Simulation summary

* trigonal Pt2GaAl2 in P-3m1: r2SCAN meta-GGA electrical resistivity at 300 K 8 micro-ohm cm
* hexagonal BaAu2 in P6/mmm, biaxially strained by +1% in the (10-10) plane, cell otherwise fixed: DFT (PBEsol) electrical resistivity at 300 K 19 micro-ohm cm
* cubic Y3PbN in Pm-3m: DFT (PBEsol) electrical resistivity at 300 K 37 micro-ohm cm
* MoAlB MAB phase: r2SCAN meta-GGA electrical resistivity at 300 K 22 micro-ohm cm [measured: resistivity = 36 μΩ cm (polycrystal, 300 K, four-probe)]
* cubic Ta2MoOs in Fm-3m: DFT (PBEsol) electrical resistivity at 300 K 7 micro-ohm cm
* hcp rhenium, biaxially strained by +2.4% in the (0001) plane: DFT (PBEsol) electrical resistivity at 300 K 21 micro-ohm cm [measured: unstrained Re (P63/mmc): resistivity = 18.7 μΩ cm (293 K)]
* β-brass (CuZn) in Pm-3m, at 4 GPa: DFT (PBEsol) electrical resistivity at 300 K 4 micro-ohm cm [measured: CuZn (β, Pm-3m) at ambient pressure: resistivity = 4 μΩ cm (298 K, ordered, approximate, read from composition curve)]
* cubic AuIn2 in Fm-3m, pressurized to 2 GPa: DFT (PBEsol) electrical resistivity at 300 K 7 micro-ohm cm [measured: AuIn2 (Fm-3m) at ambient pressure: resistivity = 8 μΩ cm (295 K, quoted from Jan et al.)]
* tetragonal YSbTe in P4/nmm: DFT (PBEsol) electrical resistivity at 300 K 26 micro-ohm cm
* rock-salt TiN in Fm-3m, +1% biaxial strain in the (110) plane, other dimensions held: DFT (PBEsol) electrical resistivity at 300 K 16 micro-ohm cm [measured: unstrained TiN (Fm-3m): resistivity = 21.7 μΩ cm (bulk)]
* trigonal CoCuAl3 in P3m1: DFT (PBEsol) electrical resistivity at 300 K 7 micro-ohm cm
* CsAcHg4 in P6/mmm: r2SCAN meta-GGA electrical resistivity at 300 K 51 micro-ohm cm
* CsCl-type MgRh: DFT (PBEsol) (remark: doubtful) electrical resistivity at 300 K 5 micro-ohm cm
* L12 scandium trialuminide, pressurized to 5 GPa: DFT (PBEsol) electrical resistivity at 300 K 5 micro-ohm cm
* elemental silver, pressurized to 10 GPa: r2SCAN meta-GGA electrical resistivity at 300 K 1 micro-ohm cm [measured: Ag (Fm-3m) at ambient pressure: resistivity = 1.6 μΩ cm (300 K)]
* AlB2-type MgB2 in P6/mmm, -1% uniaxial strain along [11-20]: DFT (PBEsol) electrical resistivity at 300 K 6 micro-ohm cm [measured: unstrained MgB2 (P6/mmm): resistivity = 16 μΩ cm (single crystal, 270 K, approximate)]
* C54 titanium disilicide, uniaxial strain ∥ [010]: -1.5%: DFT (PBEsol) electrical resistivity at 300 K 10 micro-ohm cm [measured: unstrained TiSi2 (C54, Fddd): resistivity = 15 μΩ cm (approximate)]
* trigonal ZrNbCAs in P-3m1: r2SCAN meta-GGA electrical resistivity at 300 K 21 micro-ohm cm
* hcp scandium in P63/mmc, uniaxial strain ∥ [0001]: -4.5%: r2SCAN meta-GGA electrical resistivity at 300 K 44 micro-ohm cm [measured: unstrained Sc (P63/mmc): resistivity = 56.5 μΩ cm]
* B2 iron monosilicide: r2SCAN meta-GGA electrical resistivity at 300 K 12 micro-ohm cm
* LaRuIrBe2 in I-4m2: DFT (PBEsol) electrical resistivity at 300 K 58 micro-ohm cm
* L12 Pt3In in Pm-3m: DFT (PBEsol) electrical resistivity at 300 K 20 micro-ohm cm
* tetragonal MgRhH in P4/mmm: DFT (PBEsol) electrical resistivity at 300 K 5 micro-ohm cm
* trigonal ruthenium aluminide in P3m1: DFT (PBEsol) electrical resistivity at 300 K 33 micro-ohm cm [measured: RuAl (Pm-3m): resistivity = 14.3 μΩ cm (polycrystal, 300 K, van der Pauw)]